- CaSe₄SnSr₂ (P2/m), T = 300 K: r²SCAN+rVV10 3rd-order/2nd-order force ratio in percent for thermal displacements with classical statistics 20, percentage contribution of four-phonon processes to the scattering of heat-carrying phonons 16, 100 × κ_C/(κ_P + κ_C) 12
- GaAlP2 (I-42d), electrons: r²SCAN with spin–orbit coupling Seebeck coefficient α for a doping density of 1e+18/cm³ at 600 K -591 μV/K, Seebeck coefficient α for a doping density of 1e+19/cm³ at 600 K -393 μV/K, Seebeck coefficient α for a doping density of 1e+20/cm³ at 600 K -205 μV/K, Seebeck coefficient α for a doping density of 1e+21/cm³ at 600 K -75 μV/K
- Yb2In3Ga (P3m1): r²SCAN unscreened Drude plasma energy 2.43 eV, minimum Drude plasma frequency over polarization directions 1.65 eV, lowest plasmon frequency 12.05 eV, percentage of solar radiation absorbed by an opaque slab 43 %, fraction of daylight transmitted by a 10-nm-thick film 10 %, width of the hyperbolic region 0.00 eV
- o-B₁₂C₂Mg, vacant magnesium site, growth conditions most conducive to defect formation: r²SCAN with HSE06 band edges defect formation enthalpy with the Fermi energy at midgap 0.43 eV
- GaNi₂Sc (P6₃/mmc): r²SCAN volume 14 A^3/atom; vs observed: GaNi2Sc (Fm-3m): volume 13.67 Å³/atom (diffraction)
- Ba₂CuPd₄Sb₃ (P-4m2): r²SCAN magnitude of e²qQ/h at the Cu site 17.7 MHz, highest pure quadrupole resonance frequency of copper 8.87 MHz
- CuMg₂Si (Amm2): r²SCAN interband imaginary permittivity ε″ at 0.5 eV 31, interband imaginary permittivity ε″ at 0.75 eV 24, interband imaginary permittivity ε″ at 1 eV 14, interband imaginary permittivity ε″ at 1.25 eV 12, interband imaginary permittivity ε″ at 1.5 eV 15, interband imaginary permittivity ε″ at 2 eV 17
- Ba3Zn4Sn2 (C2/m): r²SCAN slope of ln(magnetic moment) vs. ln(volume) 1.23, bulk modulus of elasticity 35.8 GPa
- MoPdPt (Cmme), periodic 2/2 multilayer: PBEsol electronic DOS in a window of about ±0.4 eV centered on the Fermi energy 0.736 states/eV per atom, G_H 118.4 GPa, Young's modulus (Voigt–Reuss–Hill average) 308.1 GPa, Voigt-Reuss-Hill Poisson ratio ν_VRH 0.301, longitudinal sound speed in the polycrystalline material 5.290 km/s, transverse sound velocity v_t of the polycrystalline aggregate 2.821 km/s
- AgGdTe₂ (P-42₁m): r²SCAN phonon mean free path at 50% cumulative lattice thermal conductivity at 300 K (BTE, r2SCAN) 25.0 nm, 4-phonon to total scattering rate ratio for heat-carrying modes (phonon BTE, r2SCAN, 300 K) 12.2 %, κ_L/κ_L,bulk for a grain size of 50 nm (r2SCAN, 300 K) 66.1 %
- C2/m CoGe(001) on Cmc21 Rb2Se3(010): r²SCAN+rVV10 closest atomic contact across the interface 2.18 Å
- O₁₅S₂Sb₆(100) surface (Ccc2), O termination above O, S, SbO, O, O, O, Sb, Sb and O, from the bulk band edges: HSE06 E_vac − E_CBM 4.3 eV
- Au3Cd5 (I4/mcm): r²SCAN (remark: metallic, and in good metals electrons carry most of the heat) ratio of bulk modulus to shear modulus 3.40, longitudinal elastic wave velocity (v_l) 3.18 km/s, transverse acoustic velocity 1.46 km/s, average elastic wave velocity v_m 1.65 km/s, θ_Debye 181 K, κ_L,min 0.46 W/m·K
- Ge₄SiSn (P1), lead incorporated on the tin sublattice (next to 2 Ge and 2 Si), substituted fraction x = 1/4: rev-vdW-DF2 (remark: doubtful: it includes the strain energy of another functional's geometry) energy of substitution 0.6 eV
- BaLa₄Se₅ (C2/m): HSE06 calculated energy band gap 0.0 eV
- D03 CoFe₃, start: r²SCAN: G₀W₀@r²SCAN hot-electron lifetime at 2 eV (G0W0) 8.2 fs, inelastic mean free path (IMFP) of 2 eV electrons from G₀W₀ 2.4 nm, τ_h at 2 eV (G₀W₀) 6.8 fs, hole λ_inel (2 eV, G₀W₀) 1.1 nm, inelastic mean free path (IMFP) of 5 eV electrons from G₀W₀ 1.2 nm, single-shot GW IMFP of majority-spin electrons divided by that of minority-spin electrons at 2 eV 12.2
- NbS₅W (P2₁/m): r²SCAN+rVV10 volume 19 A^3/atom
- C₂SeY₄ (R-3m): r²SCAN+rVV10 D(E_F) 0.38 per eV per atom
- amorphous La2O3, interstitial Co, mean over sites: HSE06 (remark: this method failed its lab check; a learned potential made the glass) charge-state transition level (+/0) referenced to the VBM 3.98 eV, charge-state transition level (+/0) under the CBM 0.79 eV
- Hf₂Ni₂P₄Pd₂Zr (Pm): r²SCAN absorption cross section per unit volume of a small sphere in water from 400 to 700 nm 13 μm²/μm³, absorption cross section per unit volume of a small sphere in water from 700 to 1350 nm 3.8 μm²/μm³
- CuHfNbTi (P4mm): r²SCAN ab-plane ρ × λ 6.554 10⁻¹⁶ Ω m², product of resistivity and electron mean free path along the c direction 12.31 10⁻¹⁶ Ω m²
- BiInO₄ (Cmmm): r²SCAN compression modulus 157 GPa
- FeOPdTe (P4/nmm), T = 300 K: r²SCAN (remark: metallic, and in good metals electrons carry most of the heat; the lattice part leaves out scattering by electrons, so may be too high) lattice thermal conductivity along the a axis 4.3 W/m·K, phonon thermal conductivity along b 4.3 W/m·K, phonon thermal conductivity parallel to c 1.3 W/m·K
- Mg₂PtSrZn (I4mm): r²SCAN shear modulus 22.8 GPa, tensile modulus 59.6 GPa, Poisson's ratio ν 0.31, density 5.77 g/cm^3, bulk modulus of elasticity 50.7 GPa, universal elastic anisotropy (A_U) 0.19